Calculated properties

Sc5PdAl4 (P4/mmm) was studied in DFT (r2SCAN), where its energy above the convex hull equals 19 meV per atom, its E_coh equals 4.42 eV per atom, its DOS at the Fermi level equals 0.38 per eV per atom, its γ_bare equals 9.0 mJ/(mol K²) and its ρ equals 3.85 g/cc.
BaZnIn3 (I4mm) was studied in DFT (r2SCAN), where its energy above the convex hull equals 0.0 meV per atom, its E_coh equals 2.62 eV per atom, its DOS at the Fermi level equals 0.37 per eV per atom, its γ_bare equals 4.40 mJ/(mol K²) and its ρ equals 6.63 g/cc.
Mg2AgAu (P4/mmm) was studied in DFT (r2SCAN), where its energy above the convex hull equals 17 meV per atom, its E_coh equals 2.84 eV per atom, its DOS at the Fermi level equals 0.28 per eV per atom, its γ_bare equals 2.60 mJ/(mol K²), its ρ equals 8.26 g/cc and its E_form (SOC) equals -0.421 eV per atom.
Bi2 In1 La6 Te3 (C2/m, No. 12) was studied in r2SCAN+rVV10, where its energy above the convex hull equals 31 meV per atom, its E_coh equals 4.84 eV per atom, its DOS at the Fermi level equals 0.37 per eV per atom, its γ_bare equals 10.4 mJ/(mol K²), its ρ equals 6.90 g/cc and its E_form (SOC) equals -1.448 eV per atom.
Within DFT (r2SCAN), Ca1 Ge2 Pt3 (P6/mmm, No. 191) is found to have an energy above the convex hull of 105 meV per atom, an E_coh of 5.18 eV per atom, a DOS at the Fermi level of 0.61 per eV per atom, a γ_bare of 8.70 mJ/(mol K²), a ρ of 11.81 g/cc and an E_form (SOC) of -0.669 eV per atom.
B1 La3 N3 (P4/mmm, No. 123) was studied in DFT (r2SCAN), where its energy above the convex hull equals 106 meV per atom, its E_coh equals 5.95 eV per atom, its DOS at the Fermi level equals 0.35 per eV per atom, its γ_bare equals 5.81 mJ/(mol K²) and its ρ equals 6.75 g/cc.
Ag8 Au2 Mg1 (C2/m, No. 12) was studied in DFT (r2SCAN), where its energy above the convex hull equals 52 meV per atom, its E_coh equals 2.95 eV per atom, its DOS at the Fermi level equals 0.26 per eV per atom, its γ_bare equals 6.8 mJ/(mol K²), its ρ equals 11.14 g/cc and its E_form (SOC) equals -0.082 eV per atom.
titanium monoxide (TiO) (P6̄m2, No. 187) was studied in r2SCAN+U, where its energy above the convex hull equals 96 meV per atom, its DOS at the Fermi level equals 0.015 per eV per atom, its γ_bare equals 0.08 mJ/(mol K²) and its ρ equals 5.48 g/cc. Measurements on TiO (cubic, Fm-3m) find a density of 4.95 g/cm³ (298 K).
Ge1 N2 Y3 (P6₃/mmc, No. 194) was studied in DFT (r2SCAN), where its energy above the convex hull equals 106 meV per atom, its E_coh equals 5.83 eV per atom, its DOS at the Fermi level equals 0.17 per eV per atom, its γ_bare equals 2.34 mJ/(mol K²) and its ρ equals 5.76 g/cc.
Within DFT (r2SCAN), Cu1 Fe2 Ni1 (Pmmm, No. 47) is found to have an energy above the convex hull of 70 meV per atom, an E_coh of 4.46 eV per atom, a DOS at the Fermi level of 0.48 per eV per atom, a γ_bare of 4.56 mJ/(mol K²) and a ρ of 8.49 g/cc.
Pd4 Pt1 Sb2 (P4/mmm, No. 123) was studied in DFT (r2SCAN), where its energy above the convex hull equals 70 meV per atom, its E_coh equals 4.24 eV per atom, its DOS at the Fermi level equals 0.56 per eV per atom, its γ_bare equals 9.24 mJ/(mol K²), its ρ equals 11.67 g/cc and its E_form (SOC) equals -0.338 eV per atom.
Ba2 Pd1 Rh3 Sb4 (P4̄m2, No. 115) was studied in DFT (r2SCAN), where its energy above the convex hull equals 29 meV per atom, its E_coh equals 4.27 eV per atom, its DOS at the Fermi level equals 0.56 per eV per atom, its γ_bare equals 13.3 mJ/(mol K²), its ρ equals 8.32 g/cc and its E_form (SOC) equals -0.798 eV per atom.
Al4 Mg1 Ni15 (P4/mmm, No. 123) was studied in DFT (r2SCAN), where its energy above the convex hull equals 19 meV per atom, its E_coh equals 4.64 eV per atom, its DOS at the Fermi level equals 0.51 per eV per atom, its γ_bare equals 24.0 mJ/(mol K²) and its ρ equals 7.57 g/cc.
Mg1 Te4 Tl2 U1 (P2/m, No. 10) was studied in r2SCAN+rVV10, where its energy above the convex hull equals 23 meV per atom, its E_coh equals 3.58 eV per atom, its DOS at the Fermi level equals 0.29 per eV per atom, its γ_bare equals 5.44 mJ/(mol K²), its ρ equals 7.39 g/cc and its E_form (SOC) equals -0.727 eV per atom.
Within DFT (r2SCAN), Ga1 Ir1 Sc1 Ti1 (P4mm, No. 99) is found to have an energy above the convex hull of 80 meV per atom, an E_coh of 5.43 eV per atom, a DOS at the Fermi level of 0.73 per eV per atom, a γ_bare of 6.92 mJ/(mol K²), a ρ of 8.88 g/cc and an E_form (SOC) of -0.757 eV per atom.
N4 Pt1 Ti6 (Cmcm, No. 63) was studied in DFT (r2SCAN), where its energy above the convex hull equals 23 meV per atom, its E_coh equals 6.47 eV per atom, its DOS at the Fermi level equals 0.45 per eV per atom, its γ_bare equals 11.8 mJ/(mol K²), its ρ equals 7.13 g/cc and its E_form (SOC) equals -1.659 eV per atom.
Within r2SCAN+rVV10, PdTe2 (Pnma) is found to have an energy above the convex hull of 21 meV per atom, an E_coh of 3.48 eV per atom, a DOS at the Fermi level of 0.42 per eV per atom, a γ_bare of 2.94 mJ/(mol K²), a ρ of 8.05 g/cc and an E_form (SOC) of -0.322 eV per atom. As measured, PdTe2 (CdI2 type, P-3m1) has a density of 8.29 g/cm³ (polycrystal). As measured, PdTe2 (P-3m1) has a formation enthalpy of -75.75 kJ/mol (298.15 K, solution calorimetry). As measured, PdTe2 (P-3m1) has a Sommerfeld coefficient of 6 mJ/(mol K²) (from 0.4 to 3 K, from the normal state's heat capacity, on a single crystal).
Within DFT (r2SCAN), Al1 Ni1 Pd1 Pt1 (Pmmm, No. 47) is found to have an energy above the convex hull of 52 meV per atom, an E_coh of 5.13 eV per atom, a DOS at the Fermi level of 0.55 per eV per atom, a γ_bare of 5.24 mJ/(mol K²), a ρ of 11.95 g/cc and an E_form (SOC) of -0.611 eV per atom.
Ac1 P10 Si7 (P1, No. 1) was studied in DFT (r2SCAN), where its energy above the convex hull equals 20 meV per atom, its E_coh equals 4.25 eV per atom, its DOS at the Fermi level equals 0.22 per eV per atom, its γ_bare equals 9.2 mJ/(mol K²), its ρ equals 3.39 g/cc and its E_form (SOC) equals -0.353 eV per atom.
Within DFT (r2SCAN), Al2 Hf1 Ta2 (P4/mbm, No. 127) is found to have an energy above the convex hull of 76 meV per atom, an E_coh of 6.19 eV per atom, a DOS at the Fermi level of 0.48 per eV per atom, a γ_bare of 5.65 mJ/(mol K²), a ρ of 11.21 g/cc and an E_form (SOC) of -0.299 eV per atom.
Within DFT (r2SCAN), In1 Pd12 Sn3 (P4/mmm, No. 123) is found to have an energy above the convex hull of 10 meV per atom, an E_coh of 4.33 eV per atom, a DOS at the Fermi level of 0.50 per eV per atom, a γ_bare of 18.7 mJ/(mol K²), a ρ of 11.33 g/cc and an E_form (SOC) of -0.487 eV per atom.
Within DFT (r2SCAN), Ba2Ag5Al5 (Amm2) is found to have an energy above the convex hull of 0.0 meV per atom, an E_coh of 3.34 eV per atom, a DOS at the Fermi level of 0.35 per eV per atom, a γ_bare of 9.7 mJ/(mol K²) and a ρ of 5.94 g/cc.
Within DFT (r2SCAN), Au2 In5 Sr4 (P2/m, No. 10) is found to have an energy above the convex hull of 115 meV per atom, an E_coh of 2.94 eV per atom, a DOS at the Fermi level of 0.48 per eV per atom, a γ_bare of 12.4 mJ/(mol K²), a ρ of 6.72 g/cc and an E_form (SOC) of -0.579 eV per atom.
B1 Pd3 Zn1 (Cmmm, No. 65) was studied in DFT (r2SCAN), where its energy above the convex hull equals 63 meV per atom, its E_coh equals 4.33 eV per atom, its DOS at the Fermi level equals 0.29 per eV per atom, its γ_bare equals 3.45 mJ/(mol K²) and its ρ equals 9.61 g/cc.
Within DFT (r2SCAN), C1 Hf2 (R3̄m, No. 166) is found to have an energy above the convex hull of 38 meV per atom, an E_coh of 7.52 eV per atom, a DOS at the Fermi level of 0.65 per eV per atom, a γ_bare of 4.59 mJ/(mol K²), a ρ of 12.5 g/cc and an E_form (SOC) of -0.738 eV per atom.
Within DFT (r2SCAN), Cu2 In1 La2 (P4/mbm, No. 127) is found to have an energy above the convex hull of 7 meV per atom, an E_coh of 3.98 eV per atom, a DOS at the Fermi level of 0.69 per eV per atom, a γ_bare of 8.10 mJ/(mol K²) and a ρ of 7.11 g/cc.
Ge2 La4 Te1 (I4̄2d, No. 122) was studied in DFT (r2SCAN), where its energy above the convex hull equals 36 meV per atom, its E_coh equals 4.84 eV per atom, its DOS at the Fermi level equals 0.84 per eV per atom, its γ_bare equals 13.86 mJ/(mol K²), its ρ equals 6.44 g/cc and its E_form (SOC) equals -1.164 eV per atom.
Ca2 In2 Mg1 (P4/mbm, No. 127) was studied in DFT (r2SCAN), where its energy above the convex hull equals 66 meV per atom, its E_coh equals 2.55 eV per atom, its DOS at the Fermi level equals 0.55 per eV per atom, its γ_bare equals 6.45 mJ/(mol K²) and its ρ equals 3.79 g/cc.
C2 Cu1 In1 Nb4 (P6̄m2, No. 187) was studied in DFT (r2SCAN), where its energy above the convex hull equals 87 meV per atom, its E_coh equals 6.30 eV per atom, its DOS at the Fermi level equals 0.43 per eV per atom, its γ_bare equals 8.00 mJ/(mol K²) and its ρ equals 8.03 g/cc.
Within DFT (r2SCAN), V2Mo2Al (C2/m) is found to have an energy above the convex hull of 99 meV per atom, an E_coh of 4.99 eV per atom, a DOS at the Fermi level of 0.58 per eV per atom, a γ_bare of 6.80 mJ/(mol K²) and a ρ of 7.30 g/cc.
Within DFT (r2SCAN), Ag1 Al1 Mg14 (P4/mmm, No. 123) is found to have an energy above the convex hull of 36 meV per atom, an E_coh of 1.90 eV per atom, a DOS at the Fermi level of 0.37 per eV per atom, a γ_bare of 14.1 mJ/(mol K²) and a ρ of 2.30 g/cc.
Ge5 La8 Pt1 (I4̄, No. 82) was studied in DFT (r2SCAN), where its energy above the convex hull equals 29 meV per atom, its E_coh equals 5.01 eV per atom, its DOS at the Fermi level equals 0.28 per eV per atom, its γ_bare equals 9.2 mJ/(mol K²), its ρ equals 6.77 g/cc and its E_form (SOC) equals -0.967 eV per atom.